DFT results

Formula  Symmetry  System  observed  Method  Remark  Result
PbSn(BO3)2  R-3  -  -  r2SCAN, averaged at 300 K  -  direction-averaged hole mass 2.06 m_e
monoclinic Na₅LiB₂P₄  P2₁  -  -  r2SCAN+rVV10  -  volume per atom 21 Å³ per atom
rhombohedral Sc₂CS  R3̄m  -  -  r2SCAN+rVV10  -  enthalpy of formation -1.6 eV/atom
tetragonal silicon disulfide  -  -  -  r2SCANh  -  computed band-gap energy 4.3 eV
Mg3V2O5  P2  -  -  r2SCAN+U  -  computed band-gap energy 2.3 eV
CsICl2  R-3m  -  -  DFT-HSE06  -  computed Eg (direct) 3.58 eV
NASICON-type NaTi₂(AsO₄)₃  -  -  -  r2SCAN with independent particles and HSE06's gap, where absorption reaches 1 per μm  0.38 eV above the gap  threshold energy hν for an absorption coefficient of 1 per micron 4.71 eV
rhombohedral Be₃Al₃C₃N  R3m  temperature: 300  -  Boltzmann equation in r2SCAN  -  directionally averaged lattice thermal conductivity κL at 300 K from the r2SCAN phonon BTE 25.05 W/mK
monoclinic AgFe₃Se₅  Cm  -  -  DFT-r2SCAN  -  site magnetic moment (max.) 3.43 Bohr magnetons; saturation magnetization 0.00 T; ferromagnetic stabilization energy relative to the lowest competing magnetic order -434 meV per magnetic atom
orthorhombic PrGa  Cmcm  -  -  DFT-r2SCAN  -  D_calc 6.48 g/cm3; energy above the lowest-energy combination of other phases -19 meV per atom; electronic density of states at the Fermi level N(EF) 0.81 per eV per atom
HfSiC2  R3m  +2.4% biaxial strain in the (0001) plane, other dimensions held  -  SCAN  -  strain energy per atom 17.69 meV per atom; mean in-plane stress σ∥ (positive = tensile) 8.678 GPa
β-brass (CuZn)  Pm-3m  -  -  DFT-PBEsol  -  λe-ph 0.319; electron mean free path at 300 K 16.53 nm
orthorhombic Li₇MgN₃  Amm2  -  -  DFT-r2SCAN  -  D_calc 1.44 g/cm3; energy above the lowest-energy combination of other phases 27 meV per atom; E_coh per atom 2.97 eV/atom
trigonal W₂NbCN₂  P3m1  -  -  PET-OMat-S (machine-learned potential)  -  enthalpy of formation -0.5 eV/atom
β-mercury sulfide  -  -  linear thermal expansion coefficient = 7.7 10⁻⁶/K (zincblende, 300 K)  DFT-PBEsol  doubtful  isotropically averaged linear thermal expansion coefficient (TEC) at 300 K 2.466 ppm/K
orthorhombic LiVMoO₄  Imma  -  -  DFT-r2SCAN  -  D_calc 4.94 g/cm3; E_coh per atom 5.61 eV/atom
Nd4N3S  Pm-3m  -  -  PBEsol, quasi-harmonic to first order  -  orientationally averaged linear TEC α at T = 300 K (GGA-PBEsol) 15.5 ppm/K; average αL (PBEsol, 300–1000 K) 16.2 ppm/K; average Grüneisen parameter at 300 K (PBEsol) 2.94; (∂P/∂T)_V at 300 K from PBEsol 5.98 MPa/K
rock-salt SrS  Fm-3m  at 4 GPa  SrS (Fm-3m) at ambient pressure: volume = 27.26 Å³/atom (diffraction)  DFT-PBEsol  -  volume per atom 25 Å³ per atom
monoclinic RbBiS₂  P2₁/c  -  -  r2SCAN+rVV10  -  volume per atom 29 Å³ per atom
monoclinic TeBr₂Cl₂  P2/c  gap: G0W0, wavelength: 589, thickness: 500  -  r2SCAN+rVV10 with independent particles and G0W0's gap, where absorption reaches 1 per μm  by direct transitions alone, 0.03 eV above the indirect gap  threshold energy hν for an absorption coefficient of 1 per micron 3.89 eV
orthorhombic MnNi₂  Pnma  double counting: fixed, kelvin: 600  -  PBEsol+DMFT at 600 K with a fixed double counting  -  magnetic-ion contribution to the states at the poorer edge of the DMFT gap (0 if there is no gap or a wide band sets it) 0.0 %; mean long-time local moment on manganese in dynamical mean-field theory 3.5 Bohr magnetons
monoclinic NaClO₂  C2/c  -  -  DFT-HSE06  -  computed Eg (direct) 4.30 eV
rhombohedral titanium monosulfide  R3̄m  -  TiS (P63/mmc): formation enthalpy = -269.8 kJ/mol, or -1.398 eV/atom (thermochemical tables of Kubaschewski et al.)  DFT-PBE  -  enthalpy of formation -1.4 eV/atom
trigonal BaPbSn  P3m1  -  -  DFT-r2SCAN  -  mean sound velocity (Debye average) 1.76 km/s; fastest elastic wave speed in any crystal direction 3.55 km/s; minimum sound velocity over all directions 1.22 km/s; polycrystalline acoustic impedance 20.2 MRayl; Cahill's glass limit of the phonon thermal conductivity at 300 K 0.31 W/mK
post-aragonite barium carbonate  -  -  -  DFT-r2SCAN  -  stabilisation energy of the self-trapped hole relative to the delocalised hole 0.75 eV; depth of the in-gap state of the self-trapped hole 1.97 eV
tetragonal B₄PAsSb₂  I4̄2m  -  -  DFT-PBEsol  -  vt (polycrystal) 4.443 km/s; θD from elastic constants 589.1 K
Cs2Hg3PbBi4  P-4m2  -  -  r2SCAN, from the optical spectrum  -  Drude plasma energy ħω_p 2.44 eV
trigonal barium monoferrite  P31m  transition: Néel  -  r2SCAN+U fit to orders  -  Curie–Weiss temperature ΘCW from exchange parameters fitted to magnetic orderings -1348 K
tetragonal SrPt₃P  I4mm  -  -  linear response in PBEsol  -  EPC constant λ 0.73
rocksalt lithium chloride  Fm3̄m  +1.6% equibiaxial strain in (110)  -  PBE+D2  -  CBM effective mass 0.47 m_e
tetragonal Hf₂WN₂  I4/mmm  -  -  DFT-r2SCAN  -  D_calc 14.85 g/cm3; energy above the lowest-energy combination of other phases 236 meV per atom; E_coh per atom 7.35 eV/atom; electronic density of states at the Fermi level N(EF) 0.52 per eV per atom
hexagonal CaZnGe  P6̄m2  -  -  DFT-r2SCAN  -  fraction of incident solar radiation absorbed by a flat surface 54 %; negative of the ratio of the real to the imaginary part of the permittivity at 555 nm 0.00; R(555 nm) 54 %; visible light transmission (VLT) at 10 nm film thickness 17 %; 555 nm reflectivity contrast between light polarizations 20 points; principal plasma energy ratio ħω_p,mid/ħω_p,max 1